DFT results

La8Ge3PTe4 (R-3m) / r2SCAN+rVV10 / energy above the convex hull 0.0 meV atom⁻¹ / cohesive energy (E_coh) 5.33 eV per atom / DOS at EF 0.20 per eV per atom / unenhanced Sommerfeld coefficient γ 7.7 mJ/(mol K²) / calculated density 6.06 g cm⁻³ / formation energy per atom including spin-orbit coupling -1.607 eV per atom
PtMg6 (Cmcm) / r²SCAN / energy above the convex hull 7 meV atom⁻¹ / cohesive energy (E_coh) 2.62 eV per atom / DOS at EF 0.36 per eV per atom / unenhanced Sommerfeld coefficient γ 5.95 mJ/(mol K²) / calculated density 3.96 g cm⁻³ / formation energy per atom including spin-orbit coupling -0.338 eV per atom; vs experiment: PtMg6 (F-43m): formation enthalpy -206.5 kJ/mol (powder, 298 K, solution calorimetry)
AlInBa6 (I4/mmm) / r²SCAN / energy above the convex hull 60 meV atom⁻¹ / cohesive energy (E_coh) 2.46 eV per atom / DOS at EF 0.70 per eV per atom / unenhanced Sommerfeld coefficient γ 13.28 mJ/(mol K²) / calculated density 3.84 g cm⁻³
Zn3Ga2 (R-3m) / r²SCAN / energy above the convex hull 83 meV atom⁻¹ / cohesive energy (E_coh) 1.94 eV per atom / DOS at EF 0.22 per eV per atom / unenhanced Sommerfeld coefficient γ 2.55 mJ/(mol K²) / calculated density 7.14 g cm⁻³
Al2SrAs2 (R-3m) / r2SCAN+rVV10 / isochoric heat capacity CV at T = 50 K 31.5 J/(mol K) / isochoric heat capacity CV at T = 100 K 71.0 J/(mol K) / isochoric heat capacity CV at T = 200 K 104.0 J/(mol K) / isochoric heat capacity CV at T = 298 K 114.5 J/(mol K) / isochoric heat capacity CV at T = 600 K 122.0 J/(mol K) / isochoric heat capacity CV at T = 1000 K 123.5 J/(mol K)
Ca2Ni4GaSn3 (P-4m2) / r²SCAN / energy above the convex hull 58 meV atom⁻¹ / cohesive energy (E_coh) 3.94 eV per atom / DOS at EF 0.57 per eV per atom / unenhanced Sommerfeld coefficient γ 13.4 mJ/(mol K²) / calculated density 6.51 g cm⁻³ / formation energy per atom including spin-orbit coupling -0.401 eV per atom
NiPtFe4 (Cmmm) / PBEsol+DMFT / Sommerfeld parameter γ 101.82 mJ/(mol K²)
CoSe2 (C2/m) / PBEsol+DMFT / Sommerfeld parameter γ 2.886 mJ/(mol K²); vs experiment: CoSe2 (phase not stated): Sommerfeld coefficient 18 mJ/(mol K²) (single crystal)